Calculated properties

## alpha-quartz-type aluminum phosphate, T = 300 K
r2SCAN meta-GGA results
cutoff frequency for 50% of the phonon heat transport: 67 cm⁻¹

## KSrCO3F (P-6m2)
WC results
mean atomic volume: 15.9 A^3/atom
experiment: volume 16.07 Å³/atom (293 K, diffraction)

## BaBAsS$_4$ (Pnma), (100) slab, top layer S, then BAs, 2 S and S
r2SCAN+rVV10 results
surface relaxation Δz of the outer S atoms (relative to the slab center, outward positive): -0.10 Å

## VCoGa5 (P4/mmm)
r2SCAN meta-GGA results
mean atomic volume: 14.7 A^3/atom

## CrTi$_4$S$_8$ (C2/m)
r2SCAN meta-GGA results
enthalpy of formation: -1.50 eV/atom

## ScAgCuIn (F$\bar{4}$3m), (001) biaxial strain, ε = +2%
DFT (PBEsol) results
lowest zone-center optical phonon frequency (negative if imaginary): 101.7 cm⁻¹

## BaSiN$_2$ (Cmce)
r2SCAN+rVV10 results
bulk elastic modulus: 109 GPa

## film of cubic TlBr(100) on hexagonal ZnS(10$\bar{1}$0)
r2SCAN+rVV10 with HSE06 band edges results
VBM of TlBr relative to ZnS: 0.26 eV
CBM of TlBr relative to ZnS: -1.33 eV

## TaWNbC$_3$ (P3m1)
RPA@r2SCAN results
enthalpy of formation: -0.40 eV/atom

## LiTi$_2$VN$_4$ (R$\bar{3}$m)
r2SCAN meta-GGA results
net magnetization: 0.00 Bohr magnetons per atom

## D019 Mn$_3$Ga, Ga_Mn + Mn_Ga antisite pair, charge: 0
r2SCAN meta-GGA results
formation energy of a close antisite pair: 0.54 eV

## FePd$_{12}$In$_3$ (P4/mmm)
r2SCAN meta-GGA results
net magnetization: 0.00 Bohr magnetons per atom

## monoclinic gallium oxide, vacancy–Be defect pair ($\mathrm{v_{Ga}}$–$\mathrm{Be_{Ga}}$)
HSE06 hybrid DFT results
remark: Be_Ga–v_Ga can rearrange into a lower defect; v_Ga can rearrange into a lower defect
binding energy of the complex (energy released on pairing) for ($\mathrm{Be_{Ga}}$–$\mathrm{v_{Ga}}$) (q = -2) formed from $\mathrm{Be_{Ga}}$ (q = -1) + $\mathrm{v_{Ga}}$ (q = -1): -0.09 eV

## red lead (Pb$_3$O$_4$), T = 300 K
r2SCAN meta-GGA results
50% thermal conductivity accumulation frequency at 100 nm grain size: 40 cm⁻¹
90% thermal conductivity accumulation frequency at 100 nm grain size: 286 cm⁻¹

## Ba$_2$Sc$_2$Si$_2$O (I4/mmm)
r2SCAN+rVV10 results
electric field gradient (EFG) V$_{zz}$ at barium nuclei: 3.85 ×10²¹ V/m²
Ba-site field-gradient asymmetry parameter: 0.00
magnitude of e²qQ/h at the Ba site: 22.0 MHz
highest NQR transition frequency for Ba: 11.0 MHz
electric field gradient (EFG) V$_{zz}$ at scandium nuclei: -1.32 ×10²¹ V/m²
Sc-site field-gradient asymmetry parameter: 0.80

## Ca$_3$LaP$_2$N (Immm), conduction electrons
HSE06 + spin-orbit coupling results
(PF/τ)_max (300 K): 4.1 ×10¹⁰ W/(m K² s)
(PF/τ)_max (600 K): 14 ×10¹⁰ W/(m K² s)
(PF/τ)_max (900 K): 28 ×10¹⁰ W/(m K² s)

## TiFeZn2 (F-43m)
r2SCAN meta-GGA results
enthalpy of formation: -0.08 eV/atom

## Ba$_3$CaLa$_2$Cu$_6$O$_{13}$ (Cm)
r2SCAN+U results
net magnetization: 0.00 Bohr magnetons per atom

## Dy/AlGaN$_2$(10$\bar{1}$0) interface
r2SCAN with HSE06 band edges results
remark: this method failed its lab check; 4f levels left out
barrier height Φ$_{Bn}$: 1.81 eV
barrier height Φ$_{Bp}$: 2.38 eV

## Y6NbO12 (R-3)
r2SCAN and PBEsol results
highest infrared-active longitudinal optical mode frequency: 576 cm⁻¹

## Ba2Cd2As2O (I4/mmm), on the lattice of Ba2Mg2As2O
DFT-LDA results
N(E) within ~0.2 eV of E$_F$: 0.053 states/eV per atom

## NiCl$_6$F$_2$ (C2/m)
r2SCAN+U+rVV10 results
net magnetization: 0.20 Bohr magnetons per atom

## CaCu5-type YFe$_5$
r2SCAN meta-GGA results
remark: metallic, and in good metals electrons carry most of the heat
carrier thermal conductivity LσT at room temperature calculated with PBEsol: 43 W/mK
B/G ratio: 1.98
speed of longitudinal sound waves: 5.41 km s⁻¹
shear-wave speed c$_s$: 2.97 km s⁻¹
mean sound velocity v$_m$: 3.31 km s⁻¹
T$_{Debye}$: 400 K
glass limit of κ$_{lat}$: 1.0 W/mK

## K2NaBO3 (C2)
r2SCAN shifted to the HSE06 gap results
E$_{onset}$ (direct absorption, α = 1/μm): 5.63 eV
theoretical absorption onset relative to the band gap: 1.02 eV
E$_{onset}$ (direct absorption, α = 10/μm): 6.29 eV
direct contribution to the absorption coefficient at 589 nm: 0.00 per μm
η$_{max}$ of an ideal 0.5 μm thick solar cell (direct transitions only): 0.0 %

## MnNiRuSi (F$\bar{4}$3m)
r2SCAN meta-GGA results
net magnetization: 1.24 Bohr magnetons per atom

## amorphous Al48Ge40Zr12 oxide
r2SCAN+rVV10 results
remark: a learned potential made the glass
density ρ: 4.12 g/cm³

## AgRhS$_2$ (R$\bar{3}$m), conduction electrons
r2SCAN + spin-orbit coupling results
remark: The undoped crystal's own electrons and holes change the coefficient by 10 μV/K or more up to 10¹⁸ per cm³ at 900 K, and the second set's often at heavier doping and lower temperature too. Those values hang on the gap, and on giving electrons and holes the same relaxation time. r2SCAN usually makes a gap too narrow. HSE06 gives these bands a gap of 1.64 eV
absolute Seebeck coefficient S(T = 600 K) at doping level N = 1e+18 cm⁻³: -597 μV/K
absolute Seebeck coefficient S(T = 600 K) at doping level N = 1e+19 cm⁻³: -400 μV/K
absolute Seebeck coefficient S(T = 600 K) at doping level N = 1e+20 cm⁻³: -211 μV/K
absolute Seebeck coefficient S(T = 600 K) at doping level N = 1e+21 cm⁻³: -76 μV/K

## Cs$_3$SeO$_4$H (P$\bar{4}$3m)
HSE06+BSE results
exciton binding energy (lowest direct state): 0.721 eV
BSE refractive index at 589 nm: 1.757

## Ti$_2$VB$_2$ (Immm)
r2SCAN meta-GGA results
real part of the dielectric function at 633 nm: 4.7
imaginary relative permittivity (2nk) at 633 nm: 20

## film of hexagonal MnTe(10$\bar{1}$0) on tetragonal AgAlSe$_2$(110)
r2SCAN+rVV10 with HSE06 band edges results
VBM of MnTe relative to AgAlSe$_2$: 0.79 eV
CBM of MnTe relative to AgAlSe$_2$: -0.46 eV

## GaAlNP (P$\bar{4}$m2)
vdW-DF3-opt1 results
N(E) within ~0.2 eV of E$_F$: 0.086 states/eV per atom

## Pca21 CoAsS(010) on Pa-3 PtP2(100)
r2SCAN+rVV10 results
interface separation energy: 2.86 J m⁻²
shortest interatomic distance across the interface: 2.25 Å
interface dipole potential: -0.28 eV